DFT results

compound	space group	expt.	method	remark	result
Nb$_5$Mo$_3$	#123	-	DFT (r2SCAN)	-	distance to the convex hull 0.0 meV per atom; cohesive energy per atom 6.24 eV/atom; DOS at the Fermi level 0.70 per eV per atom; bare linear specific-heat coefficient γ$_b$ 13.12 mJ/(mol K²); density ρ 9.17 g/cm^3
WNi$_6$Au	#123	-	DFT (r2SCAN)	-	distance to the convex hull 37 meV per atom; cohesive energy per atom 4.91 eV/atom; DOS at the Fermi level 0.38 per eV per atom; bare linear specific-heat coefficient γ$_b$ 7.12 mJ/(mol K²); density ρ 12.79 g/cm^3
Ca5Cu2Zn	I4/mcm	-	DFT (r2SCAN)	-	distance to the convex hull 3 meV per atom; cohesive energy per atom 2.58 eV/atom; DOS at the Fermi level 0.65 per eV per atom; bare linear specific-heat coefficient γ$_b$ 12.32 mJ/(mol K²); density ρ 2.94 g/cm^3
Ir$_2$GaB	#63	-	DFT (r2SCAN)	-	distance to the convex hull 37 meV per atom; cohesive energy per atom 6.15 eV/atom; DOS at the Fermi level 0.27 per eV per atom; bare linear specific-heat coefficient γ$_b$ 2.52 mJ/(mol K²); density ρ 15.59 g/cm^3; formation energy with SOC -0.301 eV/atom
LiCu$_2$MnCl$_6$	#15	-	r2SCAN+U	-	distance to the convex hull 29 meV per atom; DOS at the Fermi level 0.19 per eV per atom; bare linear specific-heat coefficient γ$_b$ 4.5 mJ/(mol K²); density ρ 3.17 g/cm^3
Ni2V8O15	C2/c	-	r2SCAN+U	-	distance to the convex hull 19 meV per atom; DOS at the Fermi level 0.14 per eV per atom; bare linear specific-heat coefficient γ$_b$ 8.0 mJ/(mol K²); density ρ 5.10 g/cm^3
nickel monophosphide (NiP)	#61	-	DFT (r2SCAN)	-	distance to the convex hull 17 meV per atom; cohesive energy per atom 4.49 eV/atom; DOS at the Fermi level 0.29 per eV per atom; bare linear specific-heat coefficient γ$_b$ 1.38 mJ/(mol K²); density ρ 5.96 g/cm^3
Zr$_4$TiSiSb$_2$	#140	-	DFT (r2SCAN)	-	distance to the convex hull 0.0 meV per atom; cohesive energy per atom 5.52 eV/atom; DOS at the Fermi level 0.68 per eV per atom; bare linear specific-heat coefficient γ$_b$ 12.72 mJ/(mol K²); density ρ 7.03 g/cm^3; formation energy with SOC -0.864 eV/atom
LuThPt$_2$	#38	-	DFT (r2SCAN)	-	distance to the convex hull 10 meV per atom; cohesive energy per atom 6.76 eV/atom; DOS at the Fermi level 0.71 per eV per atom; bare linear specific-heat coefficient γ$_b$ 6.68 mJ/(mol K²); density ρ 14.59 g/cm^3; formation energy with SOC -1.345 eV/atom
Pt12AlSn3	P4/mmm	-	DFT (r2SCAN)	-	distance to the convex hull 0.0 meV per atom; cohesive energy per atom 5.58 eV/atom; DOS at the Fermi level 0.34 per eV per atom; bare linear specific-heat coefficient γ$_b$ 13.0 mJ/(mol K²); density ρ 17.77 g/cm^3; formation energy with SOC -0.442 eV/atom
Y5Ag2Ga2	Cmce	-	DFT (r2SCAN)	-	distance to the convex hull 52 meV per atom; cohesive energy per atom 4.01 eV/atom; DOS at the Fermi level 0.74 per eV per atom; bare linear specific-heat coefficient γ$_b$ 15.66 mJ/(mol K²); density ρ 5.80 g/cm^3
YZrCu2Ga2	P-6m2	-	DFT (r2SCAN)	-	distance to the convex hull 0.0 meV per atom; cohesive energy per atom 4.43 eV/atom; DOS at the Fermi level 0.38 per eV per atom; bare linear specific-heat coefficient γ$_b$ 5.40 mJ/(mol K²); density ρ 6.91 g/cm^3
Zr$_5$Ga$_2$Si$_2$	#64	-	DFT (r2SCAN)	-	distance to the convex hull 77 meV per atom; cohesive energy per atom 5.59 eV/atom; DOS at the Fermi level 0.62 per eV per atom; bare linear specific-heat coefficient γ$_b$ 13.05 mJ/(mol K²); density ρ 6.22 g/cm^3
Cu$_3$Ag$_2$Zn$_4$	#12	-	DFT (r2SCAN)	-	distance to the convex hull 69 meV per atom; cohesive energy per atom 2.61 eV/atom; DOS at the Fermi level 0.26 per eV per atom; bare linear specific-heat coefficient γ$_b$ 5.49 mJ/(mol K²); density ρ 8.97 g/cm^3
Nd$_5$Ir$_3$	#130	formation enthalpy -477.6 kJ/mol (powder, direct synthesis calorimetry)	DFT (r2SCAN)	4f levels left out	distance to the convex hull 0.0 meV per atom; DOS at the Fermi level 0.71 per eV per atom; bare linear specific-heat coefficient γ$_b$ 13.52 mJ/(mol K²); density ρ 10.42 g/cm^3; formation energy with SOC -0.704 eV/atom
LaPtAl$_3$	#62	-	DFT (r2SCAN)	-	distance to the convex hull 48 meV per atom; cohesive energy per atom 4.95 eV/atom; DOS at the Fermi level 0.36 per eV per atom; bare linear specific-heat coefficient γ$_b$ 4.20 mJ/(mol K²); density ρ 6.82 g/cm^3; formation energy with SOC -0.872 eV/atom